DFT results

We ran PBEsol on HSE06 bands with spin–orbit coupling on rhombohedral GaAlN2 [R-3m] and found that its directionally averaged electron mobility at room temperature is 544.7 cm²/Vs, its basal-plane electron mobility at room temperature is 516.4 cm²/Vs, its electron mobility along the c axis at room temperature is 601.2 cm²/Vs, its 300 K electron mobility averaged within the strain plane is 558.8 cm²/Vs, its μ_e,⊥(300 K) along the strain-plane normal is 516.4 cm²/Vs and its orientation-averaged mobility of holes at room temperature is 42.10 cm²/Vs. In the lab, Al0.5Ga0.5N (alloy, P63mc) shows an electron mobility of 74 cm²/(V s) (film, 4.4e+18 carriers per cm³, n-type, Si-In co-doped) and an electron mobility of 33.6 cm²/(V s) (film, doped, 1.4e+18 carriers per cm³, 295 K, Hall mobility, van der Pauw Hall effect). In the lab, Al0.5Ga0.5N (alloy, wurtzite, P63mc) shows a hole mobility of 2.7 cm²/(V s) (film, 2.2e+17 carriers per cm³, p-type, Mg-doped, on AlN/sapphire template).

When cubic TiC (P = 12 GPa) is calculated with DFT (PBE), the near-Fermi-level density of states (DOS, window half-width ≈ 0.2 eV) is 0.147 states/eV per atom, the VRH shear modulus G is 198.3 GPa, the E_Hill is 487.6 GPa, the C11 is 620.3 GPa, the C12 is 140.7 GPa and the C44 is 174.6 GPa. In experiments on TiC (Fm-3m) at ambient pressure, the shear modulus is 178 GPa (ceramic, 96% dense, pulse-echo ultrasonic), the Young's modulus is 450 GPa and the C44 is 175 GPa. In experiments on TiC (NaCl structure, Fm-3m) at ambient pressure, the C11 is 500 GPa and the C12 is 113 GPa.

When tetragonal Rb2AuF4 [I4/mmm] is calculated with r2SCAN meta-GGA, the atomic volume is 20.1 Å³ per atom.

When tetragonal KLiTe [P4/nmm] is calculated with DFT (PBEsol), the softest optical mode frequency at q = 0 (negative if unstable) is 68.46 1/cm, the lattice thermal conductivity at room temperature, averaged over x, y and z is 2.203 W m⁻¹ K⁻¹, the lattice thermal conductivity perpendicular to the c axis at room temperature is 2.640 W m⁻¹ K⁻¹, the lattice thermal conductivity in the c direction at room temperature is 1.330 W m⁻¹ K⁻¹ and the Tr(κ_L)/3 at room temperature with zero isotopic mass variance is 2.289 W m⁻¹ K⁻¹.

When an orthorhombic FeCo4(001) slab [Immm] (film 12.6 angstroms in thickness) is calculated with vdW-DF-cx, the near-Fermi-level density of states (DOS, window half-width ≈ 0.2 eV) is 1.083 states/eV per atom, the spin polarization around the Fermi energy is -70.69 % and the maximum site-projected spin moment is 2.631 Bohr magnetons.

We ran PET-OMAD-S (machine-learned potential) on trigonal ScAlN2 [P3m1] (under biaxial strain of +1.2% in the (0001) plane) and found that its atomic volume is 12.3 Å³ per atom.

We ran r2SCAN meta-GGA on UIrSi3 [I4mm] and found that its net magnetic moment μ is 0.00 μ_B/atom. Measurements on it find a saturation moment per atom of 0.132 μB (single crystal, in a saturating field, along c, 2 K, magnetisation).

We ran PBEsol+DMFT at 600 K with U = 6.7 eV and a fixed double counting, paramagnetic on rhombohedral Co2Rh4GaAl [R-3m] (u: 6.7, double counting: fixed, kelvin: 600) and found that its DMFT gap in the paramagnetic phase is 0.0 eV, its max. long-lived local moment m_z (DMFT, PM phase) is 1.9 Bohr magnetons and its maximum root-mean-square z component of the instantaneous local moment in DMFT is 2.06 Bohr magnetons.

We ran r2SCAN+rVV10 on trigonal Li2CaS2 [P-3m1] and found that its net magnetic moment μ is 0.00 μ_B/atom.

When orthorhombic BiBeCl5 [Pbcm] is calculated with r2SCAN+rVV10, the density is 3.44 g cm⁻³, the energy above the convex hull of competing phases is 55 meV/atom and the atomization energy per atom is 3.23 eV per atom.

We ran r2SCAN meta-GGA on anti-CdI2-type Ta2C (under biaxial strain of -1.2% in the (0001) plane) and found that its ρ_0λ along c is 20.05 10⁻¹⁶ Ω m², its E_strain is 7.552 meV/atom and its mean in-plane stress σ_∥ (positive = tensile) is -7.407 GPa.

We ran HSE03 on orthorhombic GeSiO4 [Cmmm] and found that its calculated electronic band gap is 4.89 eV.